DFT results

| formula | symmetry | system | method | mean atomic volume [Å^3/atom] | measured |
|---|---|---|---|---|---|
| Zn2SSe | P-4m2 | -3% biaxial strain in the (001) plane | r2SCAN+rVV10 | 20.4 | - |
| Li3B2 | I41/amd | - | r2SCAN | 12.9 | - |
| Ca₂Au₃In | R3̄m | - | r2SCAN | 22.1 | - |
| Ti₃Mo₃Ge₂ | R32 | - | r2SCAN+rVV10 | 15.2 | - |
| tetragonal lead(II) titanate | P4mm | at 12 GPa | PBEsol | 11.5 | PbTiO3 (P4mm) at ambient pressure: volume 12.67 Å³/atom (158 K, diffraction) |
| AlZrSe₃ | P2₁/c | - | r2SCAN | 26.7 | - |
| Sr2YTaO6 | I4/m | - | HSE06 | 14.1 | Sr2YTaO6 (P21/c): volume 14.04 Å³/atom (293 K, diffraction) |
| Ba₇Co₂O₁₀ | Cmce | - | r2SCAN | 18.1 | - |
| LuCuS₂ | P3m1 | - | LDA | 18.1 | LuCuS2 (Pnma): volume 20.06 Å³/atom (diffraction) |
| Cr₃CoSb₄ | P6₃/mmc | - | PBE | 19.5 | - |
| La₂MgGa₂ | P4/mbm | - | PBEsol | 25.9 | - |
| CuNi₃Zn₄ | I4/mmm | - | LDA | 11.2 | - |
| ordered Hf₀.₅Ti₀.₅S₂ | Pc | - | PBE | 19.4 | - |
| Sc₂TcCo | Fm3̄m | - | r2SCAN | 16.4 | - |
| SmCuO2 | R-3m | - | r2SCAN+rVV10 | 16.4 | volume 16.51 Å³/atom (diffraction) |
| rock-salt TiN | Fm-3m | -0.5% biaxial strain in the (110) plane | MEAM (force field) | 9.5 | unstrained TiN (Fm-3m): volume 9.49 Å³/atom (diffraction) |
| ZnGeAsP | Pmc2₁ | - | HSE06 | 21.4 | - |
| Sb2O3 | Cmc21 | - | r2SCAN+rVV10 | 17.2 | Sb2O3 (Fd-3m): volume 17.34 Å³/atom (diffraction) |
| PbTeCl₄ | I4/m | - | r2SCAN+rVV10 | 29.2 | - |
| double perovskite Ba₂YSbO₆ | Fm3̄m | - | r2SCAN | 15.0 | - |
| ScInGaN₃ | P3m1 | +1.5% biaxial strain in the (0001) plane | PBEsol | 11.3 | - |
| Cs₂NiF₆ (caesium hexafluoronickelate(IV)) | Fm3̄m | - | MACE-MPA-0 (machine-learned potential) | 22.2 | - |
| Ti₂CGe MAX phase | P6₃/mmc | - | MACE-MPA-0 (machine-learned potential) | 13.4 | - |
| CeIr₅Ge₂ | Immm | - | r2SCAN | 16.6 | - |